Experiment gives Lu (P63/mmc) a heat capacity of 27.1 J/(mol K) (hcp, 293 K). We ran r²SCAN on Lu (space group P63/mmc) and found that its molar heat capacity at constant volume at 50 K is 15.4 J/(mol K), its molar heat capacity at constant volume at 100 K is 21.9 J/(mol K), its molar heat capacity at constant volume at 200 K is 24.1 J/(mol K), its molar heat capacity at constant volume at 298 K is 24.6 J/(mol K), its molar heat capacity at constant volume at 600 K is 24.9 J/(mol K) and its molar heat capacity at constant volume at 1000 K is 24.9 J/(mol K).
When unstrained CMo2 (alpha-CMo2, orthorhombic, Pbcn) is measured, the Sommerfeld coefficient is 6.81 mJ/(mol K²) (polycrystal, nominal composition Mo0.65C0.35, calorimetry). When CMo₂ (space group No. 164) ((101̄0) in-plane biaxial strain of +1.5%) is calculated with PBEsol+DMFT, the electronic specific heat coefficient is 3.774 mJ/(mol K²).
When MgPd₂ (space group No. 62) is calculated with r²SCAN, the energy above the hull (EAH) is 0.0 meV atom⁻¹, the cohesion energy is 3.89 eV atom⁻¹, the D(EF) is 0.20 per eV per atom, the unenhanced Sommerfeld coefficient γ is 1.41 mJ/(mol K²) and the ρ is 8.58 g/cm^3.
We ran PBEsol+DMFT on Mo5Ir4Rh (space group P4/mmm) and found that its electronic specific heat coefficient is 13.95 mJ/(mol K²).
We ran r²SCAN on D022 HfGa₃ and found that its vib. entropy (50 K) is 15.6 J/(mol K), its vib. entropy (100 K) is 52.4 J/(mol K), its vib. entropy (200 K) is 109.6 J/(mol K), its vib. entropy (298 K) is 146.8 J/(mol K), its vib. entropy (600 K) is 215.2 J/(mol K) and its vib. entropy (1000 K) is 265.6 J/(mol K).
We ran PBEsol+DMFT on NiCo₃ (space group No. 221) and found that its electronic specific heat coefficient is 80.20 mJ/(mol K²).
We ran r²SCAN on LiSbS (space group No. 11) and found that its energy above the hull (EAH) is 22 meV atom⁻¹, its cohesion energy is 3.19 eV atom⁻¹, its D(EF) is 0.004 per eV per atom, its unenhanced Sommerfeld coefficient γ is 0.03 mJ/(mol K²), its ρ is 3.80 g/cm^3 and its formation enthalpy with spin-orbit coupling is -0.834 eV atom⁻¹.
We ran r²SCAN on Ba₂ScPd₄Sb₃ (space group No. 115) and found that its energy above the hull (EAH) is 99 meV atom⁻¹, its cohesion energy is 4.12 eV atom⁻¹, its D(EF) is 0.48 per eV per atom, its unenhanced Sommerfeld coefficient γ is 11.4 mJ/(mol K²), its ρ is 7.62 g/cm^3 and its formation enthalpy with spin-orbit coupling is -0.902 eV atom⁻¹.
We ran r2SCAN+rVV10 on chalcopyrite CdSnP₂ and found that its molar heat capacity at constant volume at 50 K is 30.8 J/(mol K), its molar heat capacity at constant volume at 100 K is 54.4 J/(mol K), its molar heat capacity at constant volume at 200 K is 81.2 J/(mol K), its molar heat capacity at constant volume at 298 K is 90.4 J/(mol K), its molar heat capacity at constant volume at 600 K is 97.2 J/(mol K) and its molar heat capacity at constant volume at 1000 K is 98.8 J/(mol K).
We ran PET-MAD, harmonic, at constant volume, on a structure that the potential relaxed and DFT didn't on ScRhCu₂ (space group No. 143) and found that its harmonic heat capacity at 298 K by a learned potential is 94.0 J/(mol K).
When FeGe (P213) is measured, the Sommerfeld coefficient is 10.6 mJ/(mol K²) (at low temperatures, from the heat capacity, on single crystals). When hexagonal FeGe is calculated with PBEsol+DMFT, the electronic specific heat coefficient is 51.92 mJ/(mol K²).
When CsMg₄Pb₂ (space group No. 166) is calculated with r²SCAN, the energy above the hull (EAH) is 19 meV atom⁻¹, the cohesion energy is 2.07 eV atom⁻¹, the D(EF) is 0.30 per eV per atom, the unenhanced Sommerfeld coefficient γ is 4.97 mJ/(mol K²), the ρ is 4.79 g/cm^3 and the formation enthalpy with spin-orbit coupling is -0.199 eV atom⁻¹.